Formula & Symmetry & Functional & Result & lab value \\
\hline
InTlSe$_2$ (indium thallium selenide) & R3m & PET-OMAD-S (machine-learned potential) & cell volume per atom 26.0 Å³ per atom & InTlSe2 (I4/mcm): volume = 27.90 Å³/atom (diffraction) \\
Rh$_2$SnTe (rhodium tin telluride) & P2$_1$/c & r²SCAN & B$_0$ 132 GPa & - \\
MgCdTe2 & P3m1 & r²SCAN+rVV10 & average on-site force constant of Mg 80 N/m; average on-site force constant of Cd 78 N/m; average on-site force constant of Te 97 N/m & - \\
RbFe2SnBr8 & P1 & r²SCAN+U+rVV10 & E_above_hull 104 meV per atom; volumetric mass density 3.94 g cm⁻³; ΔH$_f$ (incl. SOC) -0.939 eV atom⁻¹ & - \\